Calculated properties

| compound | space group | case | method | atomic volume [Å^3/atom] | expt. |
|---|---|---|---|---|---|
| tetragonal Cs₂InSnBr₆ | P4/mmm | - | r2SCAN+rVV10 | 37.7 | - |
| cubic HfVF₆ | Fm3̄m | - | r2SCAN+U | 16.9 | volume = 16.25 Å³/atom (diffraction) |
| monoclinic BAsO₃ | Cc | - | r2SCAN | 14.2 | - |
| tetragonal Zr₃Cr₄Ge₄ | I4/mmm | - | r2SCAN | 16.9 | - |
| rhombohedral TiW₄C₅ | R3m | - | r2SCAN | 10.4 | - |
| hexagonal VTaB₂ | P6̄m2 | - | MACE-MPA-0 (machine-learned potential) | 13.3 | - |
| ThPtP | I41md | - | r2SCAN | 20.5 | - |
| hexagonal Sc₂HfN | P6₃/mmc | - | r2SCAN | 17.5 | - |
| monoclinic Fe₄B₃ | C2/c | - | PBEsol | 8.3 | - |
| K2ZnH4 | P21/m | no spin | r2SCAN+rVV10 | 17.1 | - |
| trigonal Ga₃N₂P | P3m1 | - | PET-OMAD-S (machine-learned potential) | 13.9 | - |
| monoclinic CsHgPO₄ | C2 | - | r2SCAN+rVV10 | 19.1 | - |
| orthorhombic AsSeI | Pmn2₁ | - | r2SCAN | 32.5 | AsSeI (P21/c): volume = 30.09 Å³/atom (diffraction) |
| monoclinic KGdGeS₄ | P2₁ | - | PBE | 26.7 | - |
| rhombohedral molybdenum diboride | - | - | PBEsol | 9.0 | MoB2 (P6/mmm): volume = 8.27 Å³/atom (diffraction) |
| InSnCl3 | Pna21 | - | HSEsol | 32.1 | - |